[PBE] Na₄In₃I₁₃ [P-43m]: theoretical band gap = 2.12 eV
[G0W0 with spin-orbit coupling] thortveitite-type Mg₂As₂O₇: theoretical band gap = 6.87 eV
[LDA] TiNbO₄ [Cmmm], strained +1.5% in shear between [001] and [010]: theoretical band gap = 0.00 eV
[PBEsol] purple gold (AuAl₂), biaxially strained by +2% in the (001) plane, cell otherwise fixed: theoretical band gap = 0.00 eV; vs experiment: unstrained AuAl2 (Fm-3m): band gap = 0 eV (a metal, no gap)
[HSE06@PBE] trigonal Mg₃Sb₂, P = 4 GPa: theoretical band gap = 0.52 eV; vs experiment: Mg3Sb2 (P-3m1) at ambient pressure: band gap = 0.82 eV (0 K)
[BLYP] Ta₂RuPt [I4/mmm]: theoretical band gap = 0.00 eV
[r2SCAN+rVV10] LuYSb₂ [R-3m]: theoretical band gap = 0.00 eV
[PBEsol] NaScF₄ [P4/nbm]: theoretical band gap = 6.30 eV
[DD-r2SCANH with spin-orbit coupling] chalcopyrite CuAlSe₂: theoretical band gap = 2.48 eV; vs experiment: band gap = 2.67 eV (chalcopyrite, 298 K)
[HSE06] Rb₂Te₇ [R-3]: theoretical band gap = 0.66 eV
[r2SCAN] rock-salt CdO: theoretical band gap = 0.10 eV; vs experiment: band gap = 0.84 eV (100 K, thermoreflectance)
[HSE06] ZnBe₂S₃ [Cc]: theoretical band gap = 4.10 eV
[LDA+SOC] ZnSe: theoretical band gap = 0.99 eV; vs experiment: band gap = 2.69 eV (direct)
[HSE06] SrMg₂N₂ [P-3m1]: theoretical band gap = 2.93 eV
[LAK] half-Heusler MgCuSn: theoretical band gap = 0.00 eV
[DD-RSH-CAM] CaSO₄ [I4₁/amd]: theoretical band gap = 10.74 eV
[r2SCAN] AgIO3 [Pnma]: theoretical band gap = 2.35 eV; vs experiment: AgIO3 (Pca21): band gap = 3.4 eV (approximate value)
[HSE06] LiSc(SO₄)₂ [R3]: theoretical band gap = 6.73 eV
[HSE06@PBE] cubic BaF2 [Fm-3m], at 4 GPa: theoretical band gap = 9.17 eV; vs experiment: BaF2 (cubic fluorite, Fm-3m) at ambient pressure: band gap = 11.0 eV
[HSE06@PBE] LiZnPS₄ [I-4], P = 0.5 GPa: theoretical band gap = 3.78 eV; vs experiment: LiZnPS4 (I-4) at ambient pressure: band gap = 3.38 eV (powder, optical gap)
[HSE06] KAlHF3 [Cm]: theoretical band gap = 7.65 eV
[HSE06] Rb₂NiAs₂ [Cmcm]: theoretical band gap = 1.55 eV
[HSE06] Mg3Si2O5(OH)4 [P31m]: theoretical band gap = 6.28 eV
[HSE06] NaO₂ [Immm]: theoretical band gap = 1.46 eV
[GW (G₀W₀@PBE)] TiGeO₄ [P6₃mc]: theoretical band gap = 6.98 eV
[HSE06] YSc₂AlN₄ [Cm], Cm site ordering, fraction of unlike pairs = 54%: theoretical band gap = 1.38 eV
[HSE06] CrSCl [F-43m]: theoretical band gap = 2.77 eV
[r2SCAN] Au4Zn3Al5 [P-42m]: theoretical band gap = 0.00 eV
[HSE06] AgNbS₂ [R-3m]: theoretical band gap = 0.28 eV
[r2SCAN+D4] 3R-MoSe₂ [R3m]: theoretical band gap = 0.99 eV; vs experiment: MoSe2 (R3m): optical gap = 1.54 eV (nanostructure, 1 layer, photoluminescence)
[r2SCAN0] MgSiO3 post-perovskite [Cmcm]: theoretical band gap = 8.72 eV; vs experiment: MgSiO3 (enstatite, Pbca): band gap = 8.8 eV (300 K, normal-incidence specular reflectance)
[DD-r2SCANH with spin-orbit coupling] Cs₂HgCdBr₆ [P-3m1]: theoretical band gap = 4.04 eV